{"compound": "orthorhombic InI", "space_group": "#63", "method": "r²SCAN+rVV10", "isochoric heat capacity (50 K) [J/(mol K)]": 39.8, "isochoric heat capacity (100 K) [J/(mol K)]": 47.0, "isochoric heat capacity (200 K) [J/(mol K)]": 49.2, "isochoric heat capacity (298 K) [J/(mol K)]": 49.6, "isochoric heat capacity (600 K) [J/(mol K)]": 49.8, "isochoric heat capacity (1000 K) [J/(mol K)]": 49.8, "experiment": "heat capacity = 12.394 cal/(mol K) (298 K)"}
{"compound": "rutile MnF2", "space_group": "P42/mnm", "method": "r²SCAN+U", "isochoric heat capacity (50 K) [J/(mol K)]": 13.5, "isochoric heat capacity (100 K) [J/(mol K)]": 34.5, "isochoric heat capacity (200 K) [J/(mol K)]": 57.6, "isochoric heat capacity (298 K) [J/(mol K)]": 65.7, "isochoric heat capacity (600 K) [J/(mol K)]": 72.3, "isochoric heat capacity (1000 K) [J/(mol K)]": 73.8, "experiment": "heat capacity = 66.78 J/(mol K) (298.15 K, low-temperature calorimetry)"}
{"compound": "tetragonal BaSrZn₂F₈", "space_group": "#82", "method": "r²SCAN", "isochoric heat capacity (50 K) [J/(mol K)]": 78, "isochoric heat capacity (100 K) [J/(mol K)]": 158, "isochoric heat capacity (200 K) [J/(mol K)]": 236, "isochoric heat capacity (298 K) [J/(mol K)]": 265, "isochoric heat capacity (600 K) [J/(mol K)]": 290, "isochoric heat capacity (1000 K) [J/(mol K)]": 296}
{"compound": "In2AlAsSe3", "space_group": "Cm", "method": "r²SCAN+rVV10", "isochoric heat capacity (50 K) [J/(mol K)]": 63.7, "isochoric heat capacity (100 K) [J/(mol K)]": 112.7, "isochoric heat capacity (200 K) [J/(mol K)]": 151.2, "isochoric heat capacity (298 K) [J/(mol K)]": 163.1, "isochoric heat capacity (600 K) [J/(mol K)]": 171.5, "isochoric heat capacity (1000 K) [J/(mol K)]": 173.6}